Task: estimate the r²SCAN result for Ti3Ba4Si3O16 in Cmc21.
Answer: ΔH_f -3.29 eV/atom

Q: What does GGA-PBEsol give for FeSi-type cobalt monosilicide (at a pressure of 3 GPa) (remark: without LO-TO splitting)?
A: The top zone-centre optical mode is 450 cm-1.
When CoSi (P213) at ambient pressure is measured, the highest zone-centre phonon is 420 cm⁻¹ (single crystal, infrared reflectivity).

Q: What does DFT-LDA give for a free-standing 2D crystal of ordered In0.5Ga0.5Se in P3m1 (1-layer)?
A: The cleavage energy is 0.16 J/m^2.

Task: estimate the vdW-DF-cx result for SnNi2Ag in Fm-3m.
Answer: min. optical phonon freq. at Γ (imag. as negative) 160.3 cm-1

Q: What does r²SCAN give for Cd2SrI6 in P-3m1?
A: The magnetization M is 0.00 μ_B/atom.

Q: What does r²SCAN give for Ca3N2 (tricalcium dinitride) in Pbcn?
A: The crystallographic density D_x is 2.83 g/cc, the energy relative to competing phases is 32 meV/atom and the cohesive energy per atom is 4.09 eV/atom.
When Ca3N2 (Ia-3) is measured, the density is 2.63 g/cm³ (288 to 298 K).

Task: estimate the r2SCAN+U+rVV10 result for Cs3FeCl5 in Cmcm.
Answer: magnetization M 0.00 μ_B/atom

Q: What does GGA-PBE give for RhAl3 in Pm-3m?
A: The elastic tensor component C44 is 41.08 GPa, the isotropic Poisson ratio (VRH) is 0.354, the polycrystalline longitudinal sound velocity is 6.110 km/s, the S-wave velocity of the polycrystalline material is 2.904 km/s and the Debye temperature Θ_D from the average sound velocity is 398.5 K.

Task: estimate the PBEsol result for the TiN(001) surface with 3 extra Al and 1 missing N (configuration 416516).
Answer: energy relative to the initial configuration 2.02 eV

Q: What does a fit to the RPA's screening (on r2SCAN's bands) give for LaPbLiCl6 in P3?
A: The reciprocal screening length is 1.29 Å⁻¹.

Task: estimate the r²SCAN result for Al2Ga3Ba in I4/mmm.
Answer: crystallographic density D_x 4.86 g/cc, energy relative to competing phases 110 meV/atom, cohesive energy per atom 3.24 eV/atom and total density of states (TDOS) at E_F 0.34 per eV per atom

Q: What does r²SCAN give for Zn12Y in I4/mmm?
A: The magnetization M is 0.00 μ_B/atom.

Q: What does r²SCAN give for HfCu3LiS4 in P-43m?
A: The crystallographic density D_x is 4.83 g/cc, the energy relative to competing phases is 50 meV/atom and the cohesive energy per atom is 4.44 eV/atom.

Q: What does DD-r2SCANH with spin-orbit coupling give for SrTaO2N (strontium tantalum oxynitride) in Pmc21?
A: The calculated band-gap energy is 2.72 eV.
In the lab, SrTaO2N (alloy, I4/mcm) shows a band gap of 2.11 eV.

Q: What does PBEsol, for the best-conducting or the mean polarisation give for Zn3Cu2Ca in P6/mmm (wavelength: 555, thickness: 10)?
A: The ħω_p of the lowest plasmon (most conductive polarisation or polarisation average) is 11.61 eV.

Q: What does r²SCAN give for TaLiS3 in C2/m?
A: The crystallographic density D_x is 5.36 g/cc and the cohesive energy per atom is 4.85 eV/atom.

Q: What does HSE06, of the electrons alone, at long wavelengths give for BiTaO4 (bismuth orthotantalate) in C2/c?
A: The birefringence Δn is 0.175 and the RI is 2.257.

Task: estimate the optB88-vdW result for TiAu2Al in Fm-3m.
Answer: volume 16.8 Å³/atom

Q: What does r²SCAN give for NaC4N3 in R-3c?
A: The clamped-ion permittivity ε_∞ computed with the r2SCAN functional is 2.66.

Q: What does PET-MAD, by heating in classical dynamics give for Bi2LaSbO6 in P21 (temperature: 2400)?
A: The T_s (first symmetry-changing transition of the MD-averaged structure, universal ML potential) is 825 K.

Task: estimate the r2SCAN+U result for BaNiTeO6 in P312.
Answer: calculated direct band gap 1.89 eV

Task: estimate the GGA-PBEsol result for chalcopyrite Ga0.5Al0.5As.
Answer: elastic tensor component C33 108.9 GPa, elastic tensor component C44 52.91 GPa, isotropic Poisson ratio (VRH) 0.258, estimated Vickers hardness (empirical correlation) 6.212 GPa, polycrystalline longitudinal sound velocity 5.298 km/s and S-wave velocity of the polycrystalline material 3.027 km/s

Q: What does PBE+rVV10L give for InP3 in R-3m?
A: The volume is 20.3 Å³/atom.
Measurements on it find a volume of 19.79 Å³/atom (diffraction).

Task: estimate the PBEsol on HSE06 bands + spin-orbit coupling result for InGaN2 in R-3m (-1% biaxial strain in the (0001) plane).
Answer: spherically averaged electron mobility μ_n (300 K) 638.7 cm²/Vs, average electron mobility in the strained plane at room temperature 628.5 cm²/Vs, μ_e,⊥(300 K) along the strain-plane normal 659.2 cm²/Vs, directionally averaged hole mobility at room temperature 67.81 cm²/Vs and average μ_h in the strain plane at room temperature 64.52 cm²/Vs